wurtzite CdS (P63mc) by GGA-PBE => mean atomic volume 26.2 Å³/atom; vs experiment: volume 25.12 Å³/atom (diffraction)
CrB-type MoB by PET-OMAD-S (machine-learned potential) => lowest ω_opt(Γ) (< 0 if imaginary) 214.9 cm-1
cubic antiperovskite K3AuO, under 4.5 GPa pressure by GGA-PBEsol => lowest ω_opt(Γ) (< 0 if imaginary) 48.51 cm-1
CsFeSiO4 (No. 173) by r2SCAN+U => enthalpy of formation -2.44 eV atom⁻¹
vacancy-ordered double perovskite Cs2SnCl6 (Fm-3m), (110) surface, 11.0 Å film by PET-MAD-S 1.6 (machine-learned potential) => γ_surf 0.12 J/m^2
NaLiSiF6 (P321) by r2SCAN meta-GGA => calculated density 2.87 g/cc, formation energy with respect to competing phases 1 meV atom⁻¹, E_coh per atom 4.76 eV atom⁻¹
LaAl3 (No. 221) by GGA-PBEsol => logarithmic average phonon frequency ω_log 16.7 meV, defect-free London length λ_L 43 nm, superconducting coherence length in the clean limit 1192 nm, twice the first moment of the Eliashberg function α²F(ω) 167 meV²
calcite-type AlBO3 (No. 167) by HSE06 hybrid DFT => calculated lowest direct band-gap energy E_dir 8.058 eV
wurtzite MgSe (P63mc), at 6 GPa by GGA-PBEsol => lowest ω_opt(Γ) (< 0 if imaginary) 41.69 cm-1, orientation-averaged phonon thermal conductivity at 300 K 4.340 W m-1 K-1, lattice contribution to the thermal conductivity normal to the c axis at 300 K 3.834 W m-1 K-1, average lattice thermal conductivity of the isotopically pure crystal at 300 K 4.416 W m-1 K-1
MnFeO4 (No. 109) by r2SCAN+U => mean atomic volume 9.6 Å³/atom
NaLi3Zn2Cl8 (P1) by r2SCAN+rVV10 => enthalpy of formation -1.80 eV atom⁻¹
InBN2 (No. 115) by PET-OMat-S (machine-learned potential) => lowest ω_opt(Γ) (< 0 if imaginary) 239.9 cm-1
USeS (No. 62) by r2SCAN meta-GGA => enthalpy of formation -1.73 eV atom⁻¹
LiTi3Rh2In3 (No. 189) by a learned potential, which relaxed it where DFT didn't => MLIP-relaxed volume 16.49 Å³/atom, ML-potential formation energy at its own relaxed geometry -0.423 eV atom⁻¹, energy above hull (E_hull) from relaxation with only a machine learning interatomic potential 87 meV atom⁻¹
Re3As7 (Im-3m) by GGA-PBEsol => mean atomic volume 16.7 Å³/atom; vs experiment: volume 16.54 Å³/atom (diffraction)
Ti2CCl2 MXene by r2SCAN+rVV10, for the best-conducting or the mean polarisation => lowest plasmon energy for the electric field along the most conductive direction or averaged over directions 5.70 eV
perovskite CaCrO3 by r2SCAN+U => maximum local moment m_max 1.63 Bohr magnetons, saturation magnetic polarisation J_s 0.00 T, ferromagnetic stabilization energy relative to the lowest competing magnetic order -16 meV per magnetic atom; vs experiment: ordered moment 1.2 μB (for Cr, at a low temperature, by neutron diffraction, on a powder)
Li2Mg5B4N8 (I222) by HSE06 hybrid DFT => calculated minimum direct band gap 3.98 eV
Heusler Pd2ZrIn by GGA-PBE => mean atomic volume 18.2 Å³/atom
AuP (No. 139) by r2SCAN meta-GGA => mean atomic volume 25.9 Å³/atom
ordered K0.5Na0.5BeF3 (No. 15) by r2SCAN, of the electrons alone, at long wavelengths => double refraction 0.007, refraction index 1.366
Si2O3(OH)2 (No. 4) by r2SCAN+rVV10 => net spin moment 0.00 μ_B/atom
SeSO4Cl2 (No. 1) by rev-vdW-DF2 => calculated energy gap 2.31 eV
half-Heusler LiZnAs (No. 216) by PET-MAD-S 1.6+D3(BJ) (machine-learned potential) => orientation-averaged phonon thermal conductivity at 300 K 7.721 W m-1 K-1, average lattice thermal conductivity of the isotopically pure crystal at 300 K 7.938 W m-1 K-1
Ba2LaBiO6 (C2/m) by r2SCAN+rVV10 => calculated density 7.07 g/cc, formation energy with respect to competing phases -67 meV atom⁻¹, E_coh per atom 5.48 eV atom⁻¹
MnAs2 (C2/m) by r2SCAN meta-GGA => enthalpy of formation -0.09 eV atom⁻¹
PbHg2 (No. 191) by DFT-LDA => calculated energy gap 0.00 eV
Sb2TeSe (P3m1) by PET-OMAD-S (machine-learned potential) (remark: doubtful: it includes the strain energy of another functional's geometry) => enthalpy of formation -0.15 eV atom⁻¹
SrPt3Al2 (No. 191) by GGA-PBEsol => calculated energy gap 0.00 eV
ZnCo2F6 (P42/mnm) by r2SCAN+U => calculated density 4.71 g/cc
K4ZrO4 (No. 215) by HSE06 hybrid DFT => net spin moment 0.00 μ_B/atom
BaSn2Sb2 (P-3m1) by PET-MAD-S 1.6 (machine-learned potential) => mean atomic volume 35.5 Å³/atom